DFT results

The (20-1) surface of Mg(NO3)3 (space group Cc) (ending in O over O and N) was studied in DFT-r2SCAN, where its work function φ equals 7.88 eV.

Within HSE06 with spin–orbit coupling, holes in MgCdSe2 (space group R3m) is found to have a maximum PF/τ at 300 K of 6.4 ×10¹⁰ W/(m K² s), a maximum PF/τ at 600 K of 18 ×10¹⁰ W/(m K² s) and a maximum PF/τ at 900 K of 36 ×10¹⁰ W/(m K² s).

Within DFT-HSE06, holes in the valence band of Sm-Mg-In compound SmMgIn (space group P-62m, no. 189) is found to have a maximum PF/τ at 300 K of 1.8 ×10¹⁰ W/(m K² s), a maximum PF/τ at 600 K of 6.1 ×10¹⁰ W/(m K² s) and a maximum PF/τ at 900 K of 8.7 ×10¹⁰ W/(m K² s).

Within r²SCAN and r²SCAN+rVV10, the La-Pd-Bi compound LaPdBi (space group F-43m, no. 216) is found to have a static k value of 21.4.

SiP (space group R-3m, no. 166) was studied in DFT-HSE06, where its calculated energy band gap of an isolated layer equals 2.40 eV.

ordered BaTe0.5Se2.5 (space group Cm, no. 8) was studied in r²SCAN+rVV10 and r²SCAN, where its C11 equals 51.6 GPa, its C12 equals 22.8 GPa, its C13 equals 22.4 GPa, its C22 equals 74.0 GPa, its C23 equals 21.2 GPa and its C33 equals 48.4 GPa.

Within DFT-r2SCAN, Ni4GaP (nickel gallium phosphide) (space group Pmc2_1, no. 26) is found to have an unscreened plasma frequency of 3.18 eV, an rms electron group velocity at E_F of 3.81 ×10⁵ m/s, a resistivity–mean free path product (ρλ) of 20.0 ×10⁻¹⁶ Ω m², a minimum plasma frequency of 2.40 eV, a maximum plasma energy ħω_p of 3.70 eV and a ρλ along the most favorable axis of 14.7 ×10⁻¹⁶ Ω m².

Within DFT-r2SCAN, La2YRhPd2Sn3 (space group Amm2, no. 38) is found to have a La 5d orbital occupancy per atom of 2.2, an occupied La 5d band center relative to the Fermi level of -2.32 eV, a La 4f orbital occupancy per atom of 0.2, an occupied La 4f band center relative to the Fermi level of -1.77 eV, an Y 4d orbital occupancy per atom of 1.9 and an occupied Y 4d band center relative to the Fermi level of -2.30 eV.

Within r²SCAN with spin–orbit coupling, holes in the valence band of Pb3ZrTi2O9 (lead zirconium titanium oxide) (space group Pmm2, no. 25) is found to have a maximum PF/τ at 300 K of 7.0 ×10¹⁰ W/(m K² s), a maximum PF/τ at 600 K of 19 ×10¹⁰ W/(m K² s) and a maximum PF/τ at 900 K of 31 ×10¹⁰ W/(m K² s).

the Ir-Cu-Al compound IrCuAl2 (space group P4/mmm, no. 123) was studied in DFT (LDA), where its minimum optical phonon frequency ω_min at the Γ point (imaginary modes negative) equals 121.8 cm^-1.

Within r²SCAN+U, Mn5O8 (manganese oxide) (space group C2/m, no. 12) (at 300 K) is found to have a cubic anharmonic force as a percentage of the harmonic force at classical thermal displacements of 14, a Γ_4ph as a percentage of Γ_total for heat-carrying phonons of 5 and a percentage contribution of tunneling to thermal conductivity of 2.

Within DFT-HSE06, MnP3O9 (space group P-1, no. 2) is found to have a calculated energy band gap of 3.34 eV.

Within DFT-r2SCAN, Ti3Co4Sn (space group P4/mmm) (remark: metallic, and in good metals electrons carry most of the heat) is found to have a B/G of 1.76, a longitudinal wave velocity of 6.21 km/s, a transverse elastic wave velocity v_t of 3.53 km/s, a mean acoustic wave velocity of 3.92 km/s, a Debye temperature of 488 K and a glass limit of κ_lat of 1.3 W m⁻¹ K⁻¹.

Within DFT-PBEsol, the La-Ce-Pt-In compound LaCe3Pt16In4 (space group P-43m, no. 215) is found to have an average volume per atom of 18.2 Å^3/atom.

ScGaN2 (space group P3m1) (at 3 GPa) was studied in DFT (LDA), where its average electron effective mass equals 0.22 mₑ.

CrVO4 (chromium vanadium oxide) (space group Cc, no. 9) was studied in DFT-HSE06, where its average volume per atom equals 10.1 Å^3/atom. In experiments on CrVO4 (Cmcm), the volume is 11.38 Å³/atom (diffraction).

MgIrP (space group Pnma) was studied in DFT-r2SCAN, where its unscreened intraband plasma energy equals 3.47 eV, its lowest principal unscreened plasma frequency equals 2.80 eV, its lowest plasmon energy ħω_pl equals 21.11 eV, its solar-weighted absorptance of an optically thick sample equals 54 %, its visible transmittance T_vis at a film thickness of 10 nm equals 36 % and its hyperbolic spectral bandwidth Δ(ħω) equals 0.00 eV.

Within DFT-r2SCAN, La2Mg5 (space group Ibam) is found to have a heat of formation of -0.06 eV/atom.

A Ta-on-Nb antisite defect in Li4TaNb3O12 (lithium tantalum niobium oxide) (space group R3, no. 146) (site 3a at 0 0 0.11) was studied in DD-RSH-CAM (remark: further charges may be stable), where its (+4/+2) CTL above the VBM equals 1.70 eV, its (+4/+2) CTL below the CBM equals 4.55 eV, its (+2/0) CTL above the VBM equals 1.82 eV and its (+2/0) CTL below the CBM equals 4.42 eV.

Within r²SCAN+rVV10, Tl3IClF (space group P2_1/m, no. 11) is found to have an energy above hull (E_hull) of 10 meV atom⁻¹, an E_coh per atom of 3.05 eV/atom, a mass density of 7.35 g/cm^3 and an E_form (SOC) of -1.180 eV/atom.

FeP3O9 (space group P-1, no. 2) was studied in r²SCAN+U shifted to the HSE06 gap, where its energy at which direct absorption first reaches 1 per micrometre equals 3.50 eV, its calculated onset–gap separation (E_onset − E_gap) equals 0.07 eV, its energy at which direct absorption first reaches 10 per micrometre equals 3.56 eV, its direct absorption coefficient at 589 nm equals 0.00 per μm and its theoretical maximum power conversion efficiency of a 0.5 μm thick solar cell from direct absorption equals 1.3 %.

LaTiSiO5 (space group C2/c, no. 15) was studied in r²SCAN+U, where its maximum spin moment within an atomic sphere equals 0.66 μ_B and its stabilization energy of the best altermagnetic state over the best competing magnetic state equals -0.6 meV per magnetic atom.

Within DFT-r2SCAN, the Sr-In-Ga compound SrIn5Ga2 (space group Immm, no. 71) is found to have a spectral reflectance R(λ) at 450 nm of 77 %, a spectral reflectance R(λ) at 550 nm of 76 %, a spectral reflectance R(λ) at 633 nm of 74 % and a spectral reflectance R(λ) at 650 nm of 73 %.

Within r²SCAN+rVV10, non-crystalline Si0.419C0.581:H (26 at.% H, density 2.373 g/cm³) (remark: a learned potential made the glass) is found to have an ion-clamped dielectric constant of 6.02 and a static dielectric constant (electronic + ionic) of 8.71.

Within r²SCAN+rVV10, Cs2LiScI6 (cesium lithium scandium iodide) (space group P-3m1, no. 164) is found to have an energy above hull (E_hull) of 0.0 meV atom⁻¹, an E_coh per atom of 3.22 eV/atom, a mass density of 4.52 g/cm^3 and an E_form (SOC) of -1.597 eV/atom.

Sr2CuO2F (space group R-3m, no. 166) was studied in r²SCAN shifted to the HSE06 gap, where its energy at which direct absorption first reaches 1 per micrometre equals 4.52 eV, its calculated onset–gap separation (E_onset − E_gap) equals 0.69 eV, its energy at which direct absorption first reaches 10 per micrometre equals 4.65 eV, its direct absorption coefficient at 589 nm equals 0.00 per μm and its theoretical maximum power conversion efficiency of a 0.5 μm thick solar cell from direct absorption equals 0.0 %.

Ti2Nb (space group I4/mmm) was studied in DFT-r2SCAN, where its heat of formation equals 0.07 eV/atom.

the Cu-Zn-Ga compound CuZnGa (space group F-43m, no. 216) was studied in DFT-r2SCAN, where its average volume per atom equals 15.5 Å^3/atom.

Within r²SCAN shifted to the HSE06 gap, calcite-type YbBO3 is found to have an ordinary-ray index of refraction at a wavelength of 589 nm of 1.77 and a n (E ∥ c, λ = 589 nm) of 1.70. Experiment gives YbBO3 (phase not stated) a refractive index of 1.812 (at 589 nm, middle principal value) and a refractive index of 1.822 (at 589 nm, greatest principal value).

Within r²SCAN+rVV10, orthorhombic BaAu2P4 (111) on top of orthorhombic Sb2S3 (100) is found to have a smallest cross-interface atomic separation of 2.35 Å.

Within SOGGA, ZnSe (zinc selenide) (+1.5% uniaxial strain along [001]) is found to have a minimum optical phonon frequency ω_min at the Γ point (imaginary modes negative) of 211.3 cm^-1.

CaSn2I6 (calcium tin iodide) (space group R-3m, no. 166) was studied in r²SCAN+rVV10, where its closest Ca–I contact distance equals 3.13 Å and its closest Sn–I contact distance equals 3.18 Å.